{"compound": "CaAgZnSi₂", "space_group": "I4̄m2", "method": "r2SCAN meta-GGA", "convex hull distance ΔE_hull [meV per atom]": 0.0, "cohesive energy (E_coh) [eV atom⁻¹]": 3.49, "density of states at the Fermi level [per eV per atom]": 0.18, "Sommerfeld constant without mass enhancement [mJ/(mol K²)]": 2.10, "ρ [g/cm3]": 4.86}
{"compound": "Sr₄Fe₃IrSi₄", "space_group": "Pm", "method": "r2SCAN+rVV10", "convex hull distance ΔE_hull [meV per atom]": 114, "cohesive energy (E_coh) [eV atom⁻¹]": 4.51, "density of states at the Fermi level [per eV per atom]": 0.41, "Sommerfeld constant without mass enhancement [mJ/(mol K²)]": 11.5, "ρ [g/cm3]": 4.79, "DFT+SOC formation energy [eV atom⁻¹]": -0.386}
{"compound": "Ru₄Ag₂CuNi₅", "space_group": "Cm", "system": "Cm order with 33% unlike pairs", "method": "PBEsol+DMFT", "γ [mJ/(mol K²)]": 93.65}
{"compound": "NbP (niobium phosphide)", "space_group": "I4₁md", "experimental value": "density = 6.54 g/cm³ (tetragonal, theoretical density), bulk modulus = 207 GPa (synchrotron XRD in a diamond anvil cell)", "method": "r2SCAN meta-GGA", "equilibrium volume at 300 K [Å³/atom]": 16.07, "density at 300 K [g/cm3]": 6.40, "static-lattice bulk modulus [GPa]": 193, "bulk modulus at 0 K [GPa]": 190, "bulk modulus at 300 K [GPa]": 189, "constant-pressure heat capacity at 300 K [J/(mol K)]": 43.4}
{"compound": "Sc₂PdZn", "space_group": "P4/mmm", "method": "r2SCAN meta-GGA", "convex hull distance ΔE_hull [meV per atom]": 0.0, "cohesive energy (E_coh) [eV atom⁻¹]": 4.07, "density of states at the Fermi level [per eV per atom]": 0.61, "Sommerfeld constant without mass enhancement [mJ/(mol K²)]": 5.76, "ρ [g/cm3]": 5.98}
{"compound": "LaNiAs", "space_group": "P6₃/mmc", "method": "r2SCAN meta-GGA", "convex hull distance ΔE_hull [meV per atom]": 47, "cohesive energy (E_coh) [eV atom⁻¹]": 5.00, "density of states at the Fermi level [per eV per atom]": 0.31, "Sommerfeld constant without mass enhancement [mJ/(mol K²)]": 2.19, "ρ [g/cm3]": 7.34}
{"compound": "Bi₃ScS₆", "space_group": "R3̄", "method": "r2SCAN+rVV10", "entropy of lattice vibrations at 50 K [J/(mol K)]": 58, "entropy of lattice vibrations at 100 K [J/(mol K)]": 142, "entropy of lattice vibrations at 200 K [J/(mol K)]": 274, "entropy of lattice vibrations at 298 K [J/(mol K)]": 364, "entropy of lattice vibrations at 600 K [J/(mol K)]": 532, "entropy of lattice vibrations at 1000 K [J/(mol K)]": 658}
{"compound": "Cd₃Sb₂O₈", "space_group": "I4₁/a", "method": "r2SCAN, harmonic", "ratio of upper to lower edge energy of the lowest-energy phonon gap with the r2SCAN meta-GGA (taken as 1 if gapless)": 1.01, "E_ZPE (r2SCAN) [meV per atom]": 61.5, "S_vib(298 K, r2SCAN) [J/(mol K)]": 292}
{"compound": "La₅Cu₆O₄S₇", "space_group": "Imma", "method": "r2SCAN meta-GGA", "convex hull distance ΔE_hull [meV per atom]": 10, "cohesive energy (E_coh) [eV atom⁻¹]": 5.39, "density of states at the Fermi level [per eV per atom]": 0.23, "Sommerfeld constant without mass enhancement [mJ/(mol K²)]": 12.1, "ρ [g/cm3]": 5.83}
{"compound": "V₂Ru(0001) surface", "space_group": "P3̄m1", "system": "13.3 Å film", "method": "PBEsol+DMFT", "γ [mJ/(mol K²)]": 7.104}
{"compound": "Pt₂Au", "space_group": "P3̄m1", "method": "r2SCAN meta-GGA", "convex hull distance ΔE_hull [meV per atom]": 38, "cohesive energy (E_coh) [eV atom⁻¹]": 4.89, "density of states at the Fermi level [per eV per atom]": 1.17, "Sommerfeld constant without mass enhancement [mJ/(mol K²)]": 8.31, "ρ [g/cm3]": 20.36, "DFT+SOC formation energy [eV atom⁻¹]": 0.027}
{"compound": "molybdomenite (lead selenite) (PbSeO3)", "method": "r2SCAN+rVV10", "heat capacity at constant volume (50 K) [J/(mol K)]": 36.5, "heat capacity at constant volume (100 K) [J/(mol K)]": 62.0, "heat capacity at constant volume (200 K) [J/(mol K)]": 87.0, "heat capacity at constant volume (298 K) [J/(mol K)]": 101.0, "heat capacity at constant volume (600 K) [J/(mol K)]": 117.0, "heat capacity at constant volume (1000 K) [J/(mol K)]": 121.5}
{"compound": "MgSc2Fe", "space_group": "P4/mmm", "system": "(110) surface, 4.4 Å film", "method": "PBEsol+DMFT", "γ [mJ/(mol K²)]": 45.64}
{"compound": "YCo₂Si", "space_group": "Cmcm", "method": "r2SCAN meta-GGA", "convex hull distance ΔE_hull [meV per atom]": 21, "cohesive energy (E_coh) [eV atom⁻¹]": 5.08, "density of states at the Fermi level [per eV per atom]": 0.46, "Sommerfeld constant without mass enhancement [mJ/(mol K²)]": 4.40, "ρ [g/cm3]": 6.32}
{"compound": "LaRu₂P₂", "space_group": "I4/mmm", "method": "r2SCAN, quasi-harmonic to first order, at constant pressure, with the electrons' part, if any", "constant-pressure heat capacity Cp at 300 K computed with the r2SCAN functional [J/(mol K)]": 114.5}
{"compound": "Sr₂RhAu₃Ga₄", "space_group": "P4̄m2", "method": "r2SCAN meta-GGA", "convex hull distance ΔE_hull [meV per atom]": 32, "cohesive energy (E_coh) [eV atom⁻¹]": 3.72, "density of states at the Fermi level [per eV per atom]": 0.52, "Sommerfeld constant without mass enhancement [mJ/(mol K²)]": 12.2, "ρ [g/cm3]": 9.24, "DFT+SOC formation energy [eV atom⁻¹]": -0.669}